{"formula": "AuTe2Br", "sg": "Cm", "xc": "r²SCAN+rVV10", "energy above hull [meV/atom]": 18, "cohesive energy [eV/atom]": 2.78, "states at Fermi level [per eV per atom]": 0.07, "unenhanced Sommerfeld coefficient [mJ/(mol K²)]": 0.64, "density [g/cm³]": 7.41, "formation energy with spin-orbit coupling [eV/atom]": -0.203}
{"formula": "ScHf2Rh3", "sg": "P4/mmm, No. 123", "xc": "r2SCAN", "energy above hull [meV/atom]": 36, "cohesive energy [eV/atom]": 6.46, "states at Fermi level [per eV per atom]": 0.80, "unenhanced Sommerfeld coefficient [mJ/(mol K²)]": 11.34, "density [g/cm³]": 11.52, "formation energy with spin-orbit coupling [eV/atom]": -0.956}
{"formula": "Rh8Co", "sg": "I4/mmm, No. 139", "xc": "PBEsol+DMFT", "remark": "not the ground state", "electronic heat capacity coefficient γ [mJ/(mol K²)]": 43.614}
{"formula": "AcTe3", "sg": "Cmcm, No. 63", "xc": "r²SCAN+rVV10, harmonic, at constant volume", "harmonic heat capacity at 298 K by r2SCAN [J/(mol K)]": 98.0}
{"formula": "PdAu8Al2", "sg": "C2/m", "xc": "r2SCAN", "energy above hull [meV/atom]": 66, "cohesive energy [eV/atom]": 3.71, "states at Fermi level [per eV per atom]": 0.29, "unenhanced Sommerfeld coefficient [mJ/(mol K²)]": 7.6, "density [g/cm³]": 15.69, "formation energy with spin-orbit coupling [eV/atom]": -0.211}
{"formula": "Ba2Ni3F10", "sg": "C2/m, No. 12", "xc": "r²SCAN+U", "isochoric heat capacity (50 K) [J/(mol K)]": 69, "isochoric heat capacity (100 K) [J/(mol K)]": 170, "isochoric heat capacity (200 K) [J/(mol K)]": 284, "isochoric heat capacity (298 K) [J/(mol K)]": 326, "isochoric heat capacity (600 K) [J/(mol K)]": 362, "isochoric heat capacity (1000 K) [J/(mol K)]": 369}
{"formula": "Co2BC", "sg": "P-6m2, No. 187", "xc": "PBEsol+DMFT", "electronic heat capacity coefficient γ [mJ/(mol K²)]": 5.240}
{"formula": "Si–C–H glass (18 at.% Si, 51 at.% C and 31 at.% H, density 1.798 g/cm³)", "xc": "r²SCAN+rVV10", "remark": "a learned potential made the glass", "vibrational entropy at 300 K [k_B per atom]": 0.968, "zero-point energy [meV/atom]": 180}
{"formula": "Al4TiO8", "sg": "C2/m, No. 12", "xc": "r2SCAN", "vibrational entropy (50 K) [J/(mol K)]": 3, "vibrational entropy (100 K) [J/(mol K)]": 21, "vibrational entropy (200 K) [J/(mol K)]": 88, "vibrational entropy (298 K) [J/(mol K)]": 160, "vibrational entropy (600 K) [J/(mol K)]": 338, "vibrational entropy (1000 K) [J/(mol K)]": 491}
{"formula": "Ca3Ag7Ga4", "sg": "C2/m, No. 12", "xc": "r2SCAN", "energy above hull [meV/atom]": 34, "cohesive energy [eV/atom]": 2.99, "states at Fermi level [per eV per atom]": 0.39, "unenhanced Sommerfeld coefficient [mJ/(mol K²)]": 12.9, "density [g/cm³]": 6.76}
{"formula": "La4NiCl5", "sg": "Immm", "xc": "r²SCAN+rVV10", "energy above hull [meV/atom]": 17, "cohesive energy [eV/atom]": 4.84, "states at Fermi level [per eV per atom]": 0.34, "unenhanced Sommerfeld coefficient [mJ/(mol K²)]": 7.9, "density [g/cm³]": 4.82}
{"formula": "Ni21Zn2B20", "sg": "I4/mmm, No. 139", "xc": "r2SCAN", "energy above hull [meV/atom]": 0.0, "cohesive energy [eV/atom]": 5.48, "states at Fermi level [per eV per atom]": 0.27, "unenhanced Sommerfeld coefficient [mJ/(mol K²)]": 27.9, "density [g/cm³]": 7.28}
{"formula": "MoRhPt", "sg": "I4mm, No. 107", "xc": "PBEsol+DMFT", "electronic heat capacity coefficient γ [mJ/(mol K²)]": 6.075}
{"formula": "Hf3SiO8", "sg": "P-43m, No. 215", "xc": "r2SCAN", "isochoric heat capacity (50 K) [J/(mol K)]": 29, "isochoric heat capacity (100 K) [J/(mol K)]": 77, "isochoric heat capacity (200 K) [J/(mol K)]": 160, "isochoric heat capacity (298 K) [J/(mol K)]": 210, "isochoric heat capacity (600 K) [J/(mol K)]": 270, "isochoric heat capacity (1000 K) [J/(mol K)]": 288}
{"formula": "Nb2Co4Pt3", "sg": "P-3m1, No. 164", "xc": "PBEsol+DMFT", "electronic heat capacity coefficient γ [mJ/(mol K²)]": 37.080}
{"formula": "RuZn7", "sg": "Fm-3m, No. 225", "xc": "PBEsol+DMFT", "electronic heat capacity coefficient γ [mJ/(mol K²)]": 9.168}
{"formula": "SrCaAgZn", "sg": "F-43m, No. 216", "xc": "r2SCAN", "energy above hull [meV/atom]": 79, "cohesive energy [eV/atom]": 2.25, "states at Fermi level [per eV per atom]": 0.80, "unenhanced Sommerfeld coefficient [mJ/(mol K²)]": 7.56, "density [g/cm³]": 4.60}
{"formula": "Ba3Ti2O7", "sg": "Fmm2, No. 42", "xc": "r²SCAN, harmonic, at constant volume", "harmonic heat capacity at 298 K by r2SCAN [J/(mol K)]": 247}
{"formula": "Zr2Co", "sg": "I4/mmm", "xc": "PBEsol+DMFT", "electronic heat capacity coefficient γ [mJ/(mol K²)]": 13.932, "measured": "Zr2Co (I4/mcm): Sommerfeld coefficient 27.99 mJ/(mol K²) (at a low temperature, by calorimetry)"}
{"formula": "Ru", "xc": "PBEsol+DMFT", "electronic heat capacity coefficient γ [mJ/(mol K²)]": 2.218, "measured": "Sommerfeld coefficient 2.8 mJ/(mol K²) (A3)"}
{"formula": "Ca2Pd4AuAs3", "sg": "P-4m2, No. 115", "xc": "r2SCAN", "energy above hull [meV/atom]": 93, "cohesive energy [eV/atom]": 3.96, "states at Fermi level [per eV per atom]": 0.59, "unenhanced Sommerfeld coefficient [mJ/(mol K²)]": 13.9, "density [g/cm³]": 8.01, "formation energy with spin-orbit coupling [eV/atom]": -0.702}
{"formula": "Y2CoGaC", "sg": "P4/mmm, No. 123", "xc": "r2SCAN", "energy above hull [meV/atom]": 60, "cohesive energy [eV/atom]": 5.15, "states at Fermi level [per eV per atom]": 0.51, "unenhanced Sommerfeld coefficient [mJ/(mol K²)]": 6.05, "density [g/cm³]": 5.77}
{"formula": "Sc2GaO4", "sg": "C2/m, No. 12", "xc": "PET-MAD, harmonic, at constant volume, on a structure that the potential relaxed and DFT didn't", "harmonic heat capacity at 298 K by a learned potential [J/(mol K)]": 134.4}
{"formula": "Co4Pt3Ni", "sg": "Immm, No. 71", "xc": "PBEsol+DMFT", "electronic heat capacity coefficient γ [mJ/(mol K²)]": 137.52}
{"formula": "LaTmO3", "sg": "Pnma", "xc": "r²SCAN, harmonic", "ratio of the lowest phonon gap's upper edge to its lower (1 if there is no gap) by r2SCAN": 1.11, "zero-point energy by r2SCAN [meV per atom]": 51.2, "vibrational entropy at 298 K by r2SCAN [J/(mol K)]": 126.5}
{"formula": "YScIr2", "sg": "Cmmm, No. 65", "xc": "r2SCAN", "energy above hull [meV/atom]": 62, "cohesive energy [eV/atom]": 6.53, "states at Fermi level [per eV per atom]": 0.31, "unenhanced Sommerfeld coefficient [mJ/(mol K²)]": 2.96, "density [g/cm³]": 11.77, "formation energy with spin-orbit coupling [eV/atom]": -0.907}
{"formula": "Ta3Nb4W2", "sg": "C2/m, No. 12", "xc": "r2SCAN", "energy above hull [meV/atom]": 22, "cohesive energy [eV/atom]": 7.31, "states at Fermi level [per eV per atom]": 1.04, "unenhanced Sommerfeld coefficient [mJ/(mol K²)]": 21.96, "density [g/cm³]": 13.55, "formation energy with spin-orbit coupling [eV/atom]": -0.026}
{"formula": "RhNiCu4", "sg": "P4/mmm", "xc": "PBEsol+DMFT", "electronic heat capacity coefficient γ [mJ/(mol K²)]": 15.792}
{"formula": "MgCuAgAl", "sg": "F-43m, No. 216", "xc": "r2SCAN", "energy above hull [meV/atom]": 84, "cohesive energy [eV/atom]": 3.16, "states at Fermi level [per eV per atom]": 0.20, "unenhanced Sommerfeld coefficient [mJ/(mol K²)]": 1.88, "density [g/cm³]": 6.01}
{"formula": "CoVO3", "sg": "P-1, No. 2", "xc": "r²SCAN+U", "isochoric heat capacity (50 K) [J/(mol K)]": 8.5, "isochoric heat capacity (100 K) [J/(mol K)]": 33.0, "isochoric heat capacity (200 K) [J/(mol K)]": 73.0, "isochoric heat capacity (298 K) [J/(mol K)]": 94.5, "isochoric heat capacity (600 K) [J/(mol K)]": 115.5, "isochoric heat capacity (1000 K) [J/(mol K)]": 121.0}
{"formula": "(100)-oriented CoAg3Cu2 surface", "sg": "C2/m, No. 12", "case": "4.1 Å slab", "xc": "PBEsol+DMFT", "electronic heat capacity coefficient γ [mJ/(mol K²)]": 61.56}
{"formula": "Hf3GeO8", "sg": "I-42m", "xc": "a learned potential, quasi-harmonic to first order, at constant pressure, without any electrons' part, on a structure that the potential relaxed and DFT didn't", "heat capacity at constant pressure at 300 K by a learned potential [J/(mol K)]": 220}